DFT results

## rhombohedral Tl$_2$UOs$_3$O$_{12}$ (space group R-3m)
r2SCAN results
ΔE$_{hull}$: 33 meV atom⁻¹
cohesion energy: 5.35 eV/atom
Fermi-level density of states: 0.26 per eV per atom
Sommerfeld parameter γ from the bare DOS at E$_F$: 11.2 mJ/(mol K²)
calculated density: 8.42 g cm⁻³
SOC-corrected formation energy: -1.564 eV/atom

## Ca3TeSe2 (space group P-3m1)
r²SCAN+rVV10 results
phonon entropy S$_{ph}$(50 K): 22.8 J/(mol K)
phonon entropy S$_{ph}$(100 K): 76.8 J/(mol K)
phonon entropy S$_{ph}$(200 K): 161.4 J/(mol K)
phonon entropy S$_{ph}$(298 K): 217.2 J/(mol K)
phonon entropy S$_{ph}$(600 K): 319.8 J/(mol K)
phonon entropy S$_{ph}$(1000 K): 395.4 J/(mol K)

## LaCuNiP2 (space group I-4m2)
PBEsol+DMFT results
Sommerfeld constant: 5.980 mJ/(mol K²)

## rhombohedral Y$_2$BiSe (space group R-3m)
r²SCAN+rVV10 results
ΔE$_{hull}$: 25 meV atom⁻¹
cohesion energy: 5.05 eV/atom
Fermi-level density of states: 0.42 per eV per atom
Sommerfeld parameter γ from the bare DOS at E$_F$: 3.92 mJ/(mol K²)
calculated density: 7.09 g cm⁻³
SOC-corrected formation energy: -1.554 eV/atom

## orthorhombic La$_2$ZnScS$_5$ (space group Cmc2$_1$)
r2SCAN results
ΔE$_{hull}$: 51 meV atom⁻¹
cohesion energy: 5.21 eV/atom
Fermi-level density of states: 0.20 per eV per atom
Sommerfeld parameter γ from the bare DOS at E$_F$: 4.32 mJ/(mol K²)
calculated density: 4.68 g cm⁻³

## cubic Y$_4$FeGa$_{12}$ (space group Im-3m)
r2SCAN results
ΔE$_{hull}$: 21 meV atom⁻¹
cohesion energy: 3.80 eV/atom
Fermi-level density of states: 0.26 per eV per atom
Sommerfeld parameter γ from the bare DOS at E$_F$: 10.5 mJ/(mol K²)
calculated density: 6.62 g cm⁻³

## orthorhombic ZrRh$_2$Ga (space group Immm)
PBEsol+DMFT results
Sommerfeld constant: 2.704 mJ/(mol K²)

## A15 Cr$_3$Pt, at 6 GPa
PBEsol+DMFT results
Sommerfeld constant: 22.408 mJ/(mol K²)

## CoPt3 (space group Pm-3m), -1% uniaxial strain along [001]
PBEsol+DMFT results
Sommerfeld constant: 75.76 mJ/(mol K²)

## trigonal MoPb$_2$S$_4$Se$_2$ (space group P-3m1)
PBEsol+DMFT results
Sommerfeld constant: 18.180 mJ/(mol K²)

## monoclinic La$_3$Pd$_2$Ge$_7$ (space group P2/m)
r2SCAN results
ΔE$_{hull}$: 59 meV atom⁻¹
cohesion energy: 4.66 eV/atom
Fermi-level density of states: 0.34 per eV per atom
Sommerfeld parameter γ from the bare DOS at E$_F$: 9.6 mJ/(mol K²)
calculated density: 7.35 g cm⁻³

## tetragonal Pd$_4$Se (space group P-42$_1$c)
r2SCAN results
phonon entropy S$_{ph}$(50 K): 26.5 J/(mol K)
phonon entropy S$_{ph}$(100 K): 77.0 J/(mol K)
phonon entropy S$_{ph}$(200 K): 150.5 J/(mol K)
phonon entropy S$_{ph}$(298 K): 197.5 J/(mol K)
phonon entropy S$_{ph}$(600 K): 283.0 J/(mol K)
phonon entropy S$_{ph}$(1000 K): 346.5 J/(mol K)
lab value: standard entropy 200.1 J/(mol K) (298.15 K, adiabatic calorimetry)

## tetragonal Y$_3$Ni$_2$Au (space group P4/mmm)
PBEsol+DMFT results
Sommerfeld constant: 10.992 mJ/(mol K²)

## rhombohedral Ag$_6$PdF$_{12}$ (space group R-3)
r2SCAN results
ΔE$_{hull}$: 3 meV atom⁻¹
cohesion energy: 3.02 eV/atom
Fermi-level density of states: 0.42 per eV per atom
Sommerfeld parameter γ from the bare DOS at E$_F$: 18.8 mJ/(mol K²)
calculated density: 5.85 g cm⁻³

## Sc3Zn2In3 (space group P-62m)
r2SCAN results
ΔE$_{hull}$: 44 meV atom⁻¹
cohesion energy: 3.23 eV/atom
Fermi-level density of states: 0.59 per eV per atom
Sommerfeld parameter γ from the bare DOS at E$_F$: 11.12 mJ/(mol K²)
calculated density: 6.17 g cm⁻³

## monoclinic Cs$_2$PaUSe$_4$ (space group P2/m)
r²SCAN+rVV10 results
ΔE$_{hull}$: 4 meV atom⁻¹
cohesion energy: 4.74 eV/atom
Fermi-level density of states: 0.36 per eV per atom
Sommerfeld parameter γ from the bare DOS at E$_F$: 6.80 mJ/(mol K²)
calculated density: 6.67 g cm⁻³
SOC-corrected formation energy: -1.575 eV/atom